Simulation summary

According to DFT (PBEsol), ordered In$_{0.25}$Ga$_{0.5}$Al$_{0.25}$As [P$\bar{4}$m2] has a density of 5.010 g/cm³, a mean distance to the nearest neighbour of 2.482 Å, a lattice constant a of 4.081 Å, a lattice constant c of 11.56 Å and a mean distance from the As site to its 4 nearest neighbours of 2.502 Å.
At the DFT (LDA) level, a (11$\bar{2}$0)-oriented Ag1 Al1 surface [R$\bar{3}$m] (10.4 Å thin film) shows a work function of 4.52 eV.
At the PET-OMat-S (machine-learned potential) level, Al2AsSb [P-4m2] shows a lowest optical phonon at the zone centre (negative if imaginary) of 78.72 cm⁻¹.
According to DFT (r2SCAN), Sr8Al12O21Te2 [P1] has a volume of 18.8 Å³/atom.
According to DFT (PBEsol), Cl4 K2 Mg1 [I4/mmm] has a lowest optical phonon at the zone centre (negative if imaginary) of 55.38 cm⁻¹.
At the DFT (r2SCAN) level, PtCuGa [Pnma] shows a bulk modulus of 175 GPa.
At the r²SCAN+D3(BJ) level, a sheet of ordered MoS$_{1.5}$Se$_{0.5}$ [P2$_1$/m] (2-layer stack) shows a calculated smallest direct gap of 1.709 eV.
Experiment gives Li2B4O7 (I41cd) a volume of 8.89 Å³/atom (diffraction). According to DFT (PBEsol), Li2B4O7 [I41cd] has a volume of 9.1 Å³/atom.
According to r²SCAN+rVV10, In4 Ni1 Sr1 [Cmcm] has a density of 7.27 g/cm³, an energy above competing phases of 11 meV/atom, a cohesive energy of 3.31 eV/atom and a states at Fermi level of 0.36 per eV per atom.
According to DFT (PBEsol), P2 Rb1 Rh2 [I4/mmm] has a resistivity at 300 K of 19.7 μΩ cm.
At the G₀W₀@HSE06 level, Ba1 F7 K1 Pt1 [P1] shows a least direct gap by G0W0 from HSE06 of 7.63 eV and an excess of the least direct gap over the band gap by G0W0 from HSE06 of 0.06 eV.
According to DFT (r2SCAN), Cs1 In4 S5 [C2/m] has a volume of 27.0 Å³/atom.
As measured, bulk FeSi (cubic, P213) has a band gap of 0.06 eV (approximate, below 100 K; gap closes at higher temperature). According to rev-vdW-DF2, the (001) surface of ε-FeSi [P213] (11.1 Å film) (remark: doubtful) has a calculated band gap of 0.00 eV.
As measured, Li1 S2 Sc1 (R-3m) at ambient pressure has a = 3.687 Å (powder diffraction). At the DFT (PBEsol) level, Li1 S2 Sc1 [R$\bar{3}$m] (pressurized to 2 GPa) shows a lattice constant a of 3.620 Å, a lattice constant c of 17.77 Å, a density of 2.867 g/cm³, a mean distance to the nearest neighbour of 2.553 Å, a shortest distance from Li to its first shell of neighbours of 2.579 Å and a longest distance from Li to its first shell of neighbours of 2.579 Å.
At the rev-vdW-DF2 level, a sheet of O3 Tl4 [P2$_1$/m] (number of layers: 1) shows a cleavage energy of 0.31 J/m2.
At the DFT (LDA) level, ordered Ba$_{0.5}$Sr$_{0.5}$Te [P4/mmm] shows a volume of 37.9 Å³/atom.
At the PBE+D3(BJ) level, a sheet of Bi1 Sb1 Se1 Te2 [P2/m] (number of layers: 1) shows a cleavage energy of 0.44 J/m2.
According to DFT (PBEsol), Te3 Tl4 [I$\bar{4}$3d] has a mean linear thermal expansion at 300 K in the full quasi-harmonic approximation by PBEsol of 36.9 10⁻⁶/K, a share of the other modes' expansion at 300 K that stiffening modes cancel, by PBEsol of 0.0 % and an adiabatic warming under pressure at 300 K by PBEsol of 18.5 K/GPa.
At the DFT (r2SCAN) level, Os4 Ra1 Sb12 [Im$\bar{3}$] shows a density of 9.72 g/cm³, an energy above competing phases of -19 meV/atom, a cohesive energy of 4.00 eV/atom and a states at Fermi level of 0.70 per eV per atom.
At the DFT (r2SCAN) level, ordered Na$_{0.5}$Li$_{1.5}$SO$_4$ [P$\bar{3}$] shows a formation energy of -2.00 eV/atom.
According to r²SCAN+U, CaCoTc2O6 [R3] has a density of 5.55 g/cm³ and an energy above competing phases of 67 meV/atom.
At the DFT (r2SCAN) level, C3 Hf2 Ta1 [P$\bar{3}$m1] shows a density of states within about 0.2 eV of the Fermi level of 0.213 states/eV per atom, a shear modulus (Hill average) of 216.1 GPa, a Young's modulus (Hill average) of 514.4 GPa, an elastic constant C11 of 559.2 GPa, an elastic constant C12 of 131.4 GPa and an elastic constant C13 of 139.9 GPa.
According to a learned potential, at 300 K with vibrations, on a structure that the potential relaxed and DFT didn't, TmHg2Zn [Fm-3m] has a volume at 300 K with vibrations by a learned potential of 20.83 Å³ per atom.
According to DFT (PBEsol), ordered Hf$_{0.5}$Ti$_{1.5}$N [Amm2] has a lowest optical phonon at the zone centre (negative if imaginary) of 65.25 cm⁻¹, an electron-phonon coupling constant λ of 0.352 and an electrons' mean free path at 300 K of 5.687 nm.
At the r²SCAN+U level, F3 Fe7 O9 [P1] shows a largest atomic moment of 3.92 μB, a magnetisation of 0.28 T and a lead of parallel spins over the best other order of -241.4 meV per magnetic atom.
As measured, LiO (P63/mmc) has a bulk modulus of 94.77 GPa (powder, synchrotron XRD in a diamond anvil cell to 57 GPa). According to DFT (PBEsol), hexagonal LiO has a bulk modulus of 79 GPa.
According to DFT (r2SCAN), 3.65 Å phase (MgSi(OH)$_6$) [P2$_1$] has a density of 2.66 g/cm³, an energy above competing phases of 29 meV/atom and a cohesive energy of 4.42 eV/atom.
According to HSE06+D3, ordered Mg$_{0.5}$Hg$_{0.5}$Br$_2$ [R$\bar{3}$m] has a calculated band gap of 3.32 eV.
According to PBEsol, harmonic, Ta2Sn [Pnma] (element: Sn) has a root-mean-square displacement of Sn along one axis at 298 K by PBEsol of 0.064 Å.
At the DFT (r2SCAN) level, SrFe2O4 [Cm] shows a largest atomic moment of 3.46 μB, a magnetisation of 0.00 T and a lead of parallel spins over the best other order of -454 meV per magnetic atom.
According to DFT (r2SCAN), As2 Ba1 K2 Mg1 [Pmc2$_1$] has a formation energy of -0.89 eV/atom.
According to the RPA on formation and cohesion (on PBEsol's orbitals), B4 Ba1 O7 [R32] has a formation energy by the RPA of -2.68 eV per atom and a cohesive energy by the RPA of 6.06 eV per atom.